DFT results

Ca2ZrO4 (Pbam)
functional: an estimate of Ce³⁺'s light (PBEsol ΔSCF and a learned potential's force constants)
estimated Stokes shift of Ce³⁺: 0.30 eV
estimated width of each of Ce³⁺'s two emission bands at 300 K: 234 meV

BaGaAlO4 (C2)
functional: an estimate of Ce³⁺'s light (r2SCAN+U ΔSCF and a learned potential's force constants)
remark: in a strongly distorted host
estimated Stokes shift of Ce³⁺: 0.31 eV
estimated width of each of Ce³⁺'s two emission bands at 300 K: 219 meV

dolomite calcium magnesium carbonate (R-3)
functional: an estimate of Ce³⁺'s light (PBEsol ΔSCF and a learned potential's force constants)
estimated Stokes shift of Ce³⁺: 0.25 eV
estimated width of each of Ce³⁺'s two emission bands at 300 K: 211 meV

La2SiO4(CN2) (P21/c)
functional: an estimate of Ce³⁺'s light (r2SCAN+U ΔSCF and a learned potential's force constants)
estimated Stokes shift of Ce³⁺: 0.17 eV
estimated width of each of Ce³⁺'s two emission bands at 300 K: 168 meV